DFT results

monoclinic Cr3 O13 P3 Sr1 in P2_1/m, monoclinic
functional: r2SCAN+U
E above hull: 15 meV atom⁻¹
volumetric mass density: 3.77 g/cm^3

rhombohedral Mn3 O6 W1 in R-3, rhombohedral
functional: HSE06
largest sphere-integrated Mn moment magnitude: 4.16 μ_B
experimental value: Mn3 O6 W1 (Ni3TeO6-type, R3): ordered moment 4.4 μB (for Mn, 5 K, neutron powder diffraction)

K2RuO3 in P63/m
functional: r2SCAN
size of the O NMR quadrupolar coupling C_Q: 2.44 MHz
highest pure quadrupole resonance frequency of oxygen: 0.724 MHz

monoclinic Al7 Ga1 N8 in Cm, monoclinic, magnesium incorporated on the gallium sublattice (Mg_{Ga})
functional: HSE06
remark: further charges may be stable
charge-state transition level (0/-) referenced to the VBM: 0.67 eV
charge-state transition level (0/-) under the CBM: 4.56 eV

MgAl2TeO6 in C2/c, at 300 K
functional: r2SCAN
cutoff frequency for 50% of the phonon heat transport in 100 nm grains: 91 cm-1
cutoff frequency for 90% of the phonon heat transport in 100 nm grains: 297 cm-1

Al3InAsSb3 in Cm
functional: EV93
m_h* (harmonic average over directions): 0.188 m_0

monoclinic B12 H10 O24 Zn1 in P2_1/c, monoclinic
functional: HSE06
enthalpy of formation: -2.03 eV/atom

tetragonal Sb2 Sc3 Zr1 in P-4m2, tetragonal
functional: r2SCAN
net spin moment: 0.00 μB per atom

monoclinic Cd2 Cs2 Li2 S1 Se3 in C2, monoclinic
functional: PBEsol
transverse elastic wave velocity in the polycrystal: 1.780 km s⁻¹
Debye temperature derived from elastic moduli: 196.6 K

tetragonal La2 Pt3 Rh1 Sn4 in P-4m2, tetragonal
functional: r2SCAN
reflectance at 450 nm: 39 %
reflectance at 550 nm: 51 %
reflectance at 633 nm: 51 %
reflectance at 650 nm: 51 %

TiW2NbSe8 in P-6m2
functional: rVV10
electronic DOS in a window of about ±0.4 eV centered on the Fermi energy: 0.397 states/eV per atom

chalcopyrite BeSiAs2 in I-42d
functional: r2SCAN+SOC
intrinsic carrier concentration at 600 K: 3.8e+14 per cm³
intrinsic carrier concentration at 900 K: 4.3e+16 per cm³

monoclinic aluminum orthovanadate in P2/c, monoclinic
functional: r2SCAN
effective LO phonon energy ħω_LO: 90 meV

(NH4)2PaF7 in P21/c, (001) surface, ending in half a plane of H over H, from the bulk band edges
functional: r2SCAN+rVV10
surface electron affinity (EA): 3.32 eV

tetragonal Mg2 O3 Zn1 in I4/mmm, tetragonal, at 16 GPa
functional: PBEsol
lowest zone-center optical phonon frequency (negative if imaginary): 167.9 cm-1
κ_l,avg (300 K): 36.38 W/(m·K)
κ_ph(300 K) perpendicular to the c axis: 41.78 W/(m·K)
mean κ_lat of the monoisotopic crystal at room temperature: 38.48 W/(m·K)

tetragonal Li4 O5 U1 in I4/m, tetragonal, lithium interstitial (Li_{i})
functional: r2SCAN with HSE06 band edges
charge-state transition level (+/0) referenced to the VBM: 2.90 eV
charge-state transition level (+/0) under the CBM: 1.13 eV